Compound	Space group	expt.	Method	Remark	Formation energy [eV per atom]
beta-O₃S	-	formation enthalpy -454.51 kJ/mol (beta)	r2SCAN	-	-1.12
orthorhombic As₃GaIn₅Sb₃	Pmm2, orthorhombic	-	LAK	doubtful: it includes the strain energy of another functional's geometry	-0.34
cubic Br₈Pu₃Rb	Pm-3m, cubic	-	r2SCAN+rVV10	-	-1.91
hexagonal N₂WZn	P6₃/mmc, hexagonal	-	PBEsol	-	-0.42
3R-AgAlO₂	-	-	HSE06	doubtful: it includes the strain energy of another functional's geometry	-2.07
tetragonal GeS₂	P4₂/nmc, tetragonal	GeS2 (phase not stated): formation enthalpy -125.4 kJ/mol, or -0.4332 eV/atom (298 K)	r2SCAN+rVV10	-	-0.37
A15 Nb₃Pb	-	formation enthalpy -41.6 kJ/mol (high-temperature direct synthesis calorimetry)	MACE-MPA-0 (a learned potential that was trained on PBE), at its own relaxed structure and not DFT's	-	0.08
MgLaNi2As2	P-3m1	-	HSE06	-	-0.94